Computed values

According to r²SCAN, RuAgRh2 [P3m1, no. 156] has a Debye temperature Θ_D from the average sound velocity of 348.4 K. At the GGA-PBEsol level, TaMoCAs [P3m1] shows a Debye temperature Θ_D from the average sound velocity of 490.9 K. At the GGA-PBEsol level, GaBP2 [P-4m2, no. 115] shows a Debye temperature Θ_D from the average sound velocity of 619.1 K. At the GGA-PBEsol level, D022 TiAl3 [I4/mmm] shows a Debye temperature Θ_D from the average sound velocity of 680.1 K. Experimentally, it has a Debye temperature of 681 K (single crystal, 295 K, from elastic constants, ultrasonic velocities).